Computed values

α-bismuth ferrite (-0.5% uniaxial strain along [0001]) was studied in PBEsol+U, where its total magnetic moment per atom equals 0.00 μ_B/atom. Experimentally, BiFeO3 (perovskite) has a saturation moment per atom of 0.01 μB (in a saturating field, 5 K, weak ferromagnetism of canted antiferromagnet, epitaxial film, SQUID magnetometry).
TlCuGaF$_6$ (C2, #5) was studied in r²SCAN+U, where its total magnetic moment per atom equals 0.11 μ_B/atom.
SrLaMgSbO6 (Pc) was studied in DFT (r2SCAN), where its total magnetic moment per atom equals 0.00 μ_B/atom.
MnCu3As2 (Pmma) was studied in DFT (r2SCAN), where its total magnetic moment per atom equals 0.00 μ_B/atom.
CoAl$_2$Mo$_8$S$_{20}$ (P$\bar{3}$m1, #164) was studied in DFT (PBEsol), where its total magnetic moment per atom equals 0.00 μ_B/atom.
BaInNb$_2$N$_5$ (Pnma, #62) was studied in DFT (r2SCAN), where its total magnetic moment per atom equals 0.00 μ_B/atom.
Np2Tc3Ge4 (P21/c) was studied in DFT (r2SCAN), where its total magnetic moment per atom equals 0.75 μ_B/atom.
CeAuSb$_2$ (P4/nmm, #129) was studied in r²SCAN+rVV10, where its total magnetic moment per atom equals 0.00 μ_B/atom. When CeAuSb2 (P4/nmm) is measured, the saturation moment per atom is 0.4125 μB (single crystal, in a saturating field, along c, 1.5 K, vibrating sample magnetometry up to 30 T).
Ta4GaC3 (P63/mmc) was studied in DFT (r2SCAN), where its total magnetic moment per atom equals 0.00 μ_B/atom.
Ba$_2$FeGe$_2$O$_7$ (P$\bar{4}$2$_1$m, #113) was studied in r²SCAN+U, where its total magnetic moment per atom equals 0.00 μ_B/atom.
Li$_2$Ga$_2$Nb$_2$O$_9$ (P$\bar{3}$c1, #165) was studied in hybrid DFT (HSE06), where its total magnetic moment per atom equals 0.00 μ_B/atom.
Within r²SCAN+U, ZnMnSnO$_4$ (P4$_1$22, #91) is found to have a total magnetic moment per atom of 0.00 μ_B/atom.
Within HSE06+D3, Cs$_2$AsSe$_2$ (C2/m, #12) is found to have a total magnetic moment per atom of 0.00 μ_B/atom.
HfZrRuCo (F$\bar{4}$3m, #216) was studied in DFT-LDA, where its total magnetic moment per atom equals 0.16 μ_B/atom.
Within hybrid DFT (HSE06), BaSrInSbO6 (P21) is found to have a total magnetic moment per atom of 0.00 μ_B/atom.
La$_{13}$Zn$_2$ (P$\bar{1}$, #2) was studied in DFT (r2SCAN), where its total magnetic moment per atom equals 0.00 μ_B/atom.
molybdenum(VI) oxide (Pna2$_1$, #33) was studied in r²SCAN+U, where its total magnetic moment per atom equals 0.00 μ_B/atom.
Fe2NiPt4Cu (P4mm) was studied in DFT (r2SCAN), where its total magnetic moment per atom equals 1.09 μ_B/atom.
Within DFT-LDA, Ti$_4$CoPt (P4/mmm, #123) is found to have a total magnetic moment per atom of 0.00 μ_B/atom.
Ba$_2$NiO$_4$ (Fd$\bar{3}$m, #227) was studied in PBEsol+SOC (remark: doubtful), where its total magnetic moment per atom equals 0.00 μ_B/atom.
Ba$_2$InWO$_6$ (I4/mmm, #139) was studied in r²SCAN+U, where its total magnetic moment per atom equals 0.00 μ_B/atom.
YFe$_2$Ge$_2$ (I4/mmm, #139) (+0.75% biaxial strain in the (001) plane) was studied in LDA (VWN), where its total magnetic moment per atom equals 0.06 μ_B/atom.
Within r²SCAN+rVV10, MnAl$_2$Te$_4$ (P$\bar{4}$2m, #111) is found to have a total magnetic moment per atom of 0.00 μ_B/atom.
Within hybrid DFT (HSE06), mercury ferrite (Fd$\bar{3}$m, #227) is found to have a total magnetic moment per atom of 0.00 μ_B/atom.